Simulation summary

RbBF4 (No. 160) | PBEsol, harmonic | PBEsol frequency of the lowest zone-center optical mode (imaginary given as negative): 48 1/cm | highest Γ-point phonon frequency without LO-TO splitting (PBEsol): 1045 1/cm | minimum phonon wavenumber over wave vectors that double the unit cell (DFT-PBEsol, negative when imaginary): -12 1/cm | PBEsol highest phonon frequency ω_max: 1125 1/cm
Zn3Te (Pm-3m) | PBEsol, harmonic | PBEsol frequency of the lowest zone-center optical mode (imaginary given as negative): -84 1/cm | highest Γ-point phonon frequency without LO-TO splitting (PBEsol): 130 1/cm | minimum phonon wavenumber over wave vectors that double the unit cell (DFT-PBEsol, negative when imaginary): -60 1/cm | largest imaginary phonon frequency from PBEsol (shown as negative, 0 if none): -84 1/cm | PBEsol highest phonon frequency ω_max: 137 1/cm
FeNi2P2 (No. 115) | PBEsol, harmonic | PBEsol frequency of the lowest zone-center optical mode (imaginary given as negative): 161 1/cm | highest Γ-point phonon frequency without LO-TO splitting (PBEsol): 449 1/cm | minimum phonon wavenumber over wave vectors that double the unit cell (DFT-PBEsol, negative when imaginary): 95 1/cm | largest imaginary phonon frequency from PBEsol (shown as negative, 0 if none): 0 1/cm | PBEsol highest phonon frequency ω_max: 483 1/cm | mean vibrational frequency calculated with the PBEsol functional: 262 1/cm
chalcopyrite ZnSiAs2 (I-42d) | PBEsol, harmonic | PBEsol frequency of the lowest zone-center optical mode (imaginary given as negative): 72 1/cm | highest Γ-point phonon frequency without LO-TO splitting (PBEsol): 390 1/cm | minimum phonon wavenumber over wave vectors that double the unit cell (DFT-PBEsol, negative when imaginary): 60 1/cm | largest imaginary phonon frequency from PBEsol (shown as negative, 0 if none): 0 1/cm | highest PBEsol phonon frequency: 411 1/cm | mean vibrational frequency calculated with the PBEsol functional: 211 1/cm
LiNiO2 (No. 12) | PBEsol, harmonic | PBEsol frequency of the lowest zone-center optical mode (imaginary given as negative): 229 1/cm | highest Γ-point phonon frequency without LO-TO splitting (PBEsol): 560 1/cm | minimum phonon wavenumber over wave vectors that double the unit cell (DFT-PBEsol, negative when imaginary): 77 1/cm | largest imaginary phonon frequency from PBEsol (shown as negative, 0 if none): 0 1/cm | PBEsol highest phonon frequency ω_max: 611 1/cm | mean vibrational frequency calculated with the PBEsol functional: 350 1/cm [measured: LiNiO2 (R-3m): highest zone-centre phonon 545 cm⁻¹ (powder, Raman scattering)]
HgZnTe2 (No. 115), element: Te | PBEsol, harmonic | PBEsol frequency of the lowest zone-center optical mode (imaginary given as negative): 31 1/cm | highest Γ-point phonon frequency without LO-TO splitting (PBEsol): 172 1/cm | minimum phonon wavenumber over wave vectors that double the unit cell (DFT-PBEsol, negative when imaginary): 21 1/cm | largest imaginary phonon frequency from PBEsol (shown as negative, 0 if none): 0 1/cm | PBEsol highest phonon frequency ω_max: 183 1/cm | mean vibrational frequency calculated with the PBEsol functional: 104 1/cm
Y2ScGa6 (No. 191), element: Sc | PBEsol, harmonic | PBEsol frequency of the lowest zone-center optical mode (imaginary given as negative): 19 1/cm | highest Γ-point phonon frequency without LO-TO splitting (PBEsol): 290 1/cm | minimum phonon wavenumber over wave vectors that double the unit cell (DFT-PBEsol, negative when imaginary): 32 1/cm | largest imaginary phonon frequency from PBEsol (shown as negative, 0 if none): 0 1/cm | PBEsol highest phonon frequency ω_max: 291 1/cm | mean vibrational frequency calculated with the PBEsol functional: 149 1/cm
LiSc3C4 (Immm) | PBEsol, harmonic | PBEsol frequency of the lowest zone-center optical mode (imaginary given as negative): 211 1/cm | highest Γ-point phonon frequency without LO-TO splitting (PBEsol): 1231 1/cm | minimum phonon wavenumber over wave vectors that double the unit cell (DFT-PBEsol, negative when imaginary): 127 1/cm | largest imaginary phonon frequency from PBEsol (shown as negative, 0 if none): 0 1/cm | PBEsol highest phonon frequency ω_max: 1231 1/cm | mean vibrational frequency calculated with the PBEsol functional: 418 1/cm
NaLuHg2O4 (No. 51) | PBEsol, harmonic | PBEsol frequency of the lowest zone-center optical mode (imaginary given as negative): -3 1/cm | highest Γ-point phonon frequency without LO-TO splitting (PBEsol): 743 1/cm | minimum phonon wavenumber over wave vectors that double the unit cell (DFT-PBEsol, negative when imaginary): 4 1/cm | PBEsol highest phonon frequency ω_max: 743 1/cm
Pt2CuZn (No. 123), element: Zn | PBEsol, harmonic | PBEsol frequency of the lowest zone-center optical mode (imaginary given as negative): 102 1/cm | highest Γ-point phonon frequency without LO-TO splitting (PBEsol): 225 1/cm | minimum phonon wavenumber over wave vectors that double the unit cell (DFT-PBEsol, negative when imaginary): 21 1/cm | largest imaginary phonon frequency from PBEsol (shown as negative, 0 if none): 0 1/cm | PBEsol highest phonon frequency ω_max: 235 1/cm | mean vibrational frequency calculated with the PBEsol functional: 143 1/cm
ThSi2-type BaGe2 (I41/amd) | PBEsol, harmonic | PBEsol frequency of the lowest zone-center optical mode (imaginary given as negative): 54 1/cm | highest Γ-point phonon frequency without LO-TO splitting (PBEsol): 228 1/cm | minimum phonon wavenumber over wave vectors that double the unit cell (DFT-PBEsol, negative when imaginary): 40 1/cm | largest imaginary phonon frequency from PBEsol (shown as negative, 0 if none): 0 1/cm | PBEsol highest phonon frequency ω_max: 228 1/cm | mean vibrational frequency calculated with the PBEsol functional: 109 1/cm
LaO(OH) (No. 4) | PBEsol, harmonic | PBEsol frequency of the lowest zone-center optical mode (imaginary given as negative): 122 1/cm | highest Γ-point phonon frequency without LO-TO splitting (PBEsol): 3294 1/cm | minimum phonon wavenumber over wave vectors that double the unit cell (DFT-PBEsol, negative when imaginary): 46 1/cm | largest imaginary phonon frequency from PBEsol (shown as negative, 0 if none): 0 1/cm | PBEsol highest phonon frequency ω_max: 3320 1/cm | mean vibrational frequency calculated with the PBEsol functional: 604 1/cm
TaOsSb (No. 216), element: Sb | PBEsol, harmonic | PBEsol frequency of the lowest zone-center optical mode (imaginary given as negative): 161 1/cm | highest Γ-point phonon frequency without LO-TO splitting (PBEsol): 201 1/cm | minimum phonon wavenumber over wave vectors that double the unit cell (DFT-PBEsol, negative when imaginary): 93 1/cm | largest imaginary phonon frequency from PBEsol (shown as negative, 0 if none): 0 1/cm | PBEsol highest phonon frequency ω_max: 244 1/cm | mean vibrational frequency calculated with the PBEsol functional: 157 1/cm
RbAu5P2 (I4/mmm), element: Rb | PBEsol, harmonic | PBEsol frequency of the lowest zone-center optical mode (imaginary given as negative): -13 1/cm | highest Γ-point phonon frequency without LO-TO splitting (PBEsol): 432 1/cm | minimum phonon wavenumber over wave vectors that double the unit cell (DFT-PBEsol, negative when imaginary): -9 1/cm | largest imaginary phonon frequency from PBEsol (shown as negative, 0 if none): -13 1/cm | PBEsol highest phonon frequency ω_max: 441 1/cm
Mg2H(BH4)3 (R32) | PBEsol, harmonic | PBEsol frequency of the lowest zone-center optical mode (imaginary given as negative): -22 1/cm | highest Γ-point phonon frequency without LO-TO splitting (PBEsol): 2402 1/cm | minimum phonon wavenumber over wave vectors that double the unit cell (DFT-PBEsol, negative when imaginary): -25 1/cm | PBEsol highest phonon frequency ω_max: 2405 1/cm
ThMgGe (No. 139) | PBEsol, harmonic | PBEsol frequency of the lowest zone-center optical mode (imaginary given as negative): 73 1/cm | highest Γ-point phonon frequency without LO-TO splitting (PBEsol): 278 1/cm | minimum phonon wavenumber over wave vectors that double the unit cell (DFT-PBEsol, negative when imaginary): 47 1/cm | largest imaginary phonon frequency from PBEsol (shown as negative, 0 if none): 0 1/cm | PBEsol highest phonon frequency ω_max: 302 1/cm | mean vibrational frequency calculated with the PBEsol functional: 152 1/cm
ThSn2 (No. 63), element: Sn | PBEsol, harmonic | PBEsol frequency of the lowest zone-center optical mode (imaginary given as negative): 65 1/cm | highest Γ-point phonon frequency without LO-TO splitting (PBEsol): 158 1/cm | minimum phonon wavenumber over wave vectors that double the unit cell (DFT-PBEsol, negative when imaginary): 40 1/cm | largest imaginary phonon frequency from PBEsol (shown as negative, 0 if none): 0 1/cm | PBEsol highest phonon frequency ω_max: 159 1/cm | mean vibrational frequency calculated with the PBEsol functional: 102 1/cm
NaBe13 (No. 226), element: Na | PBEsol, harmonic | PBEsol frequency of the lowest zone-center optical mode (imaginary given as negative): 195 1/cm | highest Γ-point phonon frequency without LO-TO splitting (PBEsol): 717 1/cm | minimum phonon wavenumber over wave vectors that double the unit cell (DFT-PBEsol, negative when imaginary): 176 1/cm | largest imaginary phonon frequency from PBEsol (shown as negative, 0 if none): 0 1/cm | PBEsol highest phonon frequency ω_max: 718 1/cm | mean vibrational frequency calculated with the PBEsol functional: 478 1/cm
Li2GeWO6 (No. 146) | PBEsol, harmonic | PBEsol frequency of the lowest zone-center optical mode (imaginary given as negative): 188 1/cm | highest Γ-point phonon frequency without LO-TO splitting (PBEsol): 886 1/cm | minimum phonon wavenumber over wave vectors that double the unit cell (DFT-PBEsol, negative when imaginary): 93 1/cm | largest imaginary phonon frequency from PBEsol (shown as negative, 0 if none): 0 1/cm | PBEsol highest phonon frequency ω_max: 888 1/cm | mean vibrational frequency calculated with the PBEsol functional: 391 1/cm
RbAuBr3 (I4/mmm) | PBEsol, harmonic | PBEsol frequency of the lowest zone-center optical mode (imaginary given as negative): 12 1/cm | highest Γ-point phonon frequency without LO-TO splitting (PBEsol): 235 1/cm | minimum phonon wavenumber over wave vectors that double the unit cell (DFT-PBEsol, negative when imaginary): 14 1/cm | largest imaginary phonon frequency from PBEsol (shown as negative, 0 if none): 0 1/cm | PBEsol highest phonon frequency ω_max: 236 1/cm | mean vibrational frequency calculated with the PBEsol functional: 79 1/cm
Ta2NiH (I4/mcm), element: H | PBEsol, harmonic | PBEsol frequency of the lowest zone-center optical mode (imaginary given as negative): 78 1/cm | highest Γ-point phonon frequency without LO-TO splitting (PBEsol): 1337 1/cm | minimum phonon wavenumber over wave vectors that double the unit cell (DFT-PBEsol, negative when imaginary): 48 1/cm | largest imaginary phonon frequency from PBEsol (shown as negative, 0 if none): 0 1/cm | PBEsol highest phonon frequency ω_max: 1337 1/cm | mean vibrational frequency calculated with the PBEsol functional: 437 1/cm
La3AlCl3 (No. 221) | PBEsol, harmonic | PBEsol frequency of the lowest zone-center optical mode (imaginary given as negative): 72 1/cm | highest Γ-point phonon frequency without LO-TO splitting (PBEsol): 274 1/cm | minimum phonon wavenumber over wave vectors that double the unit cell (DFT-PBEsol, negative when imaginary): 44 1/cm | largest imaginary phonon frequency from PBEsol (shown as negative, 0 if none): 0 1/cm | PBEsol highest phonon frequency ω_max: 286 1/cm | mean vibrational frequency calculated with the PBEsol functional: 145 1/cm
BeCo2O4 (No. 227) | PBEsol, harmonic | PBEsol frequency of the lowest zone-center optical mode (imaginary given as negative): 254 1/cm | highest Γ-point phonon frequency without LO-TO splitting (PBEsol): 689 1/cm | minimum phonon wavenumber over wave vectors that double the unit cell (DFT-PBEsol, negative when imaginary): 153 1/cm | largest imaginary phonon frequency from PBEsol (shown as negative, 0 if none): 0 1/cm | PBEsol highest phonon frequency ω_max: 727 1/cm | mean vibrational frequency calculated with the PBEsol functional: 483 1/cm
CsInPo2 (No. 140) | PBEsol, harmonic | PBEsol frequency of the lowest zone-center optical mode (imaginary given as negative): 29 1/cm | highest Γ-point phonon frequency without LO-TO splitting (PBEsol): 157 1/cm | minimum phonon wavenumber over wave vectors that double the unit cell (DFT-PBEsol, negative when imaginary): 16 1/cm | largest imaginary phonon frequency from PBEsol (shown as negative, 0 if none): 0 1/cm | PBEsol highest phonon frequency ω_max: 160 1/cm | mean vibrational frequency calculated with the PBEsol functional: 72 1/cm
ZrCu2Zn (No. 225), element: Zn | PBEsol, harmonic | PBEsol frequency of the lowest zone-center optical mode (imaginary given as negative): 141 1/cm | highest Γ-point phonon frequency without LO-TO splitting (PBEsol): 225 1/cm | minimum phonon wavenumber over wave vectors that double the unit cell (DFT-PBEsol, negative when imaginary): 38 1/cm | largest imaginary phonon frequency from PBEsol (shown as negative, 0 if none): 0 1/cm | PBEsol highest phonon frequency ω_max: 233 1/cm | mean vibrational frequency calculated with the PBEsol functional: 150 1/cm
Ba2MgS2F2 (No. 119) | PBEsol, harmonic | PBEsol frequency of the lowest zone-center optical mode (imaginary given as negative): 59 1/cm | highest Γ-point phonon frequency without LO-TO splitting (PBEsol): 383 1/cm | minimum phonon wavenumber over wave vectors that double the unit cell (DFT-PBEsol, negative when imaginary): 39 1/cm | largest imaginary phonon frequency from PBEsol (shown as negative, 0 if none): 0 1/cm | PBEsol highest phonon frequency ω_max: 392 1/cm | mean vibrational frequency calculated with the PBEsol functional: 178 1/cm
Li2NiO2 (No. 164) | PBEsol, harmonic | PBEsol frequency of the lowest zone-center optical mode (imaginary given as negative): 272 1/cm | highest Γ-point phonon frequency without LO-TO splitting (PBEsol): 563 1/cm | minimum phonon wavenumber over wave vectors that double the unit cell (DFT-PBEsol, negative when imaginary): 113 1/cm | largest imaginary phonon frequency from PBEsol (shown as negative, 0 if none): 0 1/cm | PBEsol highest phonon frequency ω_max: 664 1/cm | mean vibrational frequency calculated with the PBEsol functional: 388 1/cm